{"compound": "strontium vanadium fluoride (SrVF₆)", "space_group": "R-3m", "method": "DFT-HSE06", "calculated band-gap energy [eV]": 3.25}
{"compound": "Ta-V-W compound TaV₅W₄", "space_group": "P4/mmm", "method": "DFT-r2SCAN", "unscreened plasma energy of the conduction electrons [eV]": 6.50, "lowest principal unscreened plasma frequency [eV]": 5.32, "energy of the lowest plasmon mode [eV]": 16.33, "total solar absorptance of an opaque surface [%]": 36, "T_lum (film thickness 10 nm) [%]": 18, "hyperbolic spectral bandwidth Δ(ħω) [eV]": 0.00}
{"compound": "LaRuBN", "space_group": "P4/nmm", "method": "DFT-r2SCAN", "enthalpy of formation [eV atom⁻¹]": -1.02}
{"compound": "C20H10F8O4", "space_group": "P-1", "method": "r2SCAN+rVV10 shifted to the HSE06 gap", "refractive index at 589 nm in a direction 48° from the a axis": 1.66, "principal refractive index at 589 nm (23° from b)": 1.82, "589 nm refractive index for polarization 27° off the c-axis": 1.98}
{"compound": "V₂AlC(0001) [P6₃/mmc]/AgInSe₂(110) [I-42d], fit 2", "method": "r2SCAN+rVV10 with HSE06 band edges", "remark": "this method failed a lab check: a barrier's change between two metals on one substrate", "Schottky barrier to the conduction band [eV]": -0.421, "Schottky barrier to the valence band [eV]": 1.30}
{"compound": "Ag3Rh on amorphous ZrO2", "method": "r2SCAN with HSE06 band edges", "remark": "a learned potential made the glass; doubtful", "Schottky barrier to the valence band [eV]": 3.733}
{"compound": "silver gold tin sulfide (Ag₂AuSnS₄)", "space_group": "I-42m", "method": "DFT-r2SCAN", "absorptive part ε2 of the interband dielectric function averaged from 800 to 2500 nm": 5.5}
{"compound": "Ni-Pt-Zn compound NiPtZn₂", "space_group": "I4/mmm", "method": "DFT-r2SCAN", "reflectance at 450 nm [%]": 55, "reflectance at 550 nm [%]": 54, "reflectance at 633 nm [%]": 59, "reflectance at 650 nm [%]": 60}
{"compound": "gold tin arsenide (AuSn₅As₄)", "space_group": "I4/mmm", "method": "DFT-r2SCAN", "number of electrons in occupied 5d states per Au atom": 9.6, "occupied Au 5d band center relative to the Fermi level [eV]": -4.79, "number of electrons in occupied 5s states per Sn atom": 1.6, "occupied Sn 5s band center relative to the Fermi level [eV]": -6.77, "number of electrons in occupied 5p states per Sn atom": 2.2, "number of electrons in occupied 4s states per As atom": 1.7}
{"compound": "titania (TiO₂)", "space_group": "Pnma", "method": "r2SCAN shifted to the HSE06 gap", "refractive index n along [100] at λ = 589 nm": 2.43, "index of refraction for b-polarized light (589 nm)": 2.60, "refractive index along the c axis at 589 nm": 2.35, "experiment": "TiO2 (P42/mnm): refractive index 2.61 (at 589 nm, in the basal plane); TiO2 (tetragonal): refractive index 2.903 (single crystal, at 589 nm, along c)"}
{"compound": "cubic inverse perovskite Ca₃GeO", "system": "+2% equibiaxial strain in (001)", "method": "DFT-HSE06", "calculated band-gap energy [eV]": 0.38, "experiment": "Ca3GeO (Imma): optical gap 0.8 eV (from a Tauc plot for a direct gap, at room temperature, by diffuse reflectance, on a pressed powder)"}
{"compound": "PdS₂(001) [Pbca] covered by MgPd(110) [Pm-3m]", "method": "r2SCAN+rVV10", "shortest nearest-neighbour distance across the interface [Å]": 2.37, "interfacial dipole shift [eV]": -0.44}